Measured properties

[experimental] BH5C5NClO2 (P21/c, Z = 4, 120 K, diffraction): cell volume = 668.9 Å³
[experimental] RhSi (P213, Z = 4, single crystal, single-crystal X-ray diffraction): cell volume = 102.9 Å³